Simulation summary

crystal; symmetry; system; functional; formation energy per atom [eV per atom]; lab value
YCo2GaC; Cmcm, No. 63; -; r²SCAN; -0.35; -
Tb4IrAg; F-43m, No. 216; -; r²SCAN; -0.54; -
YTaO4; Cmc2_1, No. 36; -; GGA-PBEsol; -3.26; YTaO4 (M' monoclinic, P2/c): formation enthalpy -2067 kJ/mol (powder, 298 K, oxide melt solution calorimetry with literature oxide enthalpies)
Rb5O2F; Cmcm, No. 63; -; r²SCAN; -1.46; -
ZrCu4Zn5; P4/mmm, No. 123; -; r²SCAN; -0.14; -
ordered In0.4Al0.6P; I-4m2, No. 119; -; GGA-PBEsol; -0.41; -
Sr3MgRh3; Cmcm, No. 63; -; r²SCAN; -0.31; -
ordered Hf0.5Ti0.5Cr2; Pmma, No. 51; superlattice, 2/2 stacking; r2SCAN+rVV10; 0.08; -
Ti6PdSn; Pm-3; -; r²SCAN; -0.32; -
Zr3AlC; Pm-3m, No. 221; -; GGA-PBEsol; -0.58; -
LaCo2AlO5; C2/c, No. 15; -; r2SCAN+U; -2.52; -
Cd5P2I4; Cm; -; r2SCAN+rVV10; -0.45; -